{"compound": "Y2Al", "space_group": "Pnma", "method": "r²SCAN", "energy above hull [meV/atom]": 0.0, "cohesive energy [eV/atom]": 4.28, "states at Fermi level [per eV per atom]": 0.78, "unenhanced Sommerfeld coefficient [mJ/(mol K²)]": 5.55, "density [g/cm³]": 4.24, "expt.": "density 4.344 g/cm³ (X-ray density)"}
{"compound": "TiPdZn", "space_group": "P4/nmm", "method": "r²SCAN", "energy above hull [meV/atom]": 49, "cohesive energy [eV/atom]": 3.89, "states at Fermi level [per eV per atom]": 0.52, "unenhanced Sommerfeld coefficient [mJ/(mol K²)]": 3.69, "density [g/cm³]": 8.16}
{"compound": "Fe₇InN₂", "space_group": "Fm3̄m", "method": "r²SCAN", "energy above hull [meV/atom]": 80, "cohesive energy [eV/atom]": 4.46, "states at Fermi level [per eV per atom]": 0.68, "unenhanced Sommerfeld coefficient [mJ/(mol K²)]": 16.1, "density [g/cm³]": 7.78}
{"compound": "Ca3LaB24", "space_group": "Cmmm", "method": "r²SCAN", "energy above hull [meV/atom]": 0.0, "cohesive energy [eV/atom]": 6.19, "states at Fermi level [per eV per atom]": 0.05, "unenhanced Sommerfeld coefficient [mJ/(mol K²)]": 3.6, "density [g/cm³]": 3.04}
{"compound": "Mg4MnRh5", "space_group": "P4/mmm", "method": "r²SCAN", "energy above hull [meV/atom]": 6, "cohesive energy [eV/atom]": 4.19, "states at Fermi level [per eV per atom]": 0.49, "unenhanced Sommerfeld coefficient [mJ/(mol K²)]": 11.6, "density [g/cm³]": 7.61}
{"compound": "Ni2RhPdSi2", "space_group": "P4mm", "method": "r²SCAN", "energy above hull [meV/atom]": 0.0, "cohesive energy [eV/atom]": 5.39, "states at Fermi level [per eV per atom]": 0.32, "unenhanced Sommerfeld coefficient [mJ/(mol K²)]": 4.50, "density [g/cm³]": 8.64}
{"compound": "Mg₄PdPt", "space_group": "C2/m", "method": "r²SCAN", "energy above hull [meV/atom]": 65, "cohesive energy [eV/atom]": 3.36, "states at Fermi level [per eV per atom]": 0.32, "unenhanced Sommerfeld coefficient [mJ/(mol K²)]": 4.56, "density [g/cm³]": 6.28, "formation energy with spin-orbit coupling [eV/atom]": -0.571}
{"compound": "YPd6Ga", "space_group": "P4/mmm", "method": "r²SCAN", "energy above hull [meV/atom]": 26, "cohesive energy [eV/atom]": 4.61, "states at Fermi level [per eV per atom]": 0.57, "unenhanced Sommerfeld coefficient [mJ/(mol K²)]": 10.80, "density [g/cm³]": 10.38}
{"compound": "Ag₄Zn₂Ga", "space_group": "Cmmm", "method": "r²SCAN", "energy above hull [meV/atom]": 69, "cohesive energy [eV/atom]": 2.44, "states at Fermi level [per eV per atom]": 0.30, "unenhanced Sommerfeld coefficient [mJ/(mol K²)]": 4.97, "density [g/cm³]": 8.80}
{"compound": "Ag2TeO4", "space_group": "Pbam", "method": "r²SCAN", "energy above hull [meV/atom]": 44, "cohesive energy [eV/atom]": 3.40, "states at Fermi level [per eV per atom]": 0.03, "unenhanced Sommerfeld coefficient [mJ/(mol K²)]": 0.56, "density [g/cm³]": 7.17, "formation energy with spin-orbit coupling [eV/atom]": -0.623}
{"compound": "Ti₁₀Sn₇", "space_group": "P3̄1m", "method": "r²SCAN", "energy above hull [meV/atom]": 1, "cohesive energy [eV/atom]": 4.49, "states at Fermi level [per eV per atom]": 0.61, "unenhanced Sommerfeld coefficient [mJ/(mol K²)]": 24.6, "density [g/cm³]": 6.68, "formation energy with spin-orbit coupling [eV/atom]": -0.392}
{"compound": "tetragonal triuranium silicide (U3Si)", "method": "r²SCAN", "energy above hull [meV/atom]": 5, "cohesive energy [eV/atom]": 5.52, "states at Fermi level [per eV per atom]": 1.56, "unenhanced Sommerfeld coefficient [mJ/(mol K²)]": 14.72, "density [g/cm³]": 16.17, "formation energy with spin-orbit coupling [eV/atom]": -0.264, "expt.": "density 15.57 g/cm³ (ε, tetragonal, 298 K), formation enthalpy -100 kJ/mol (fluorine bomb calorimetry)"}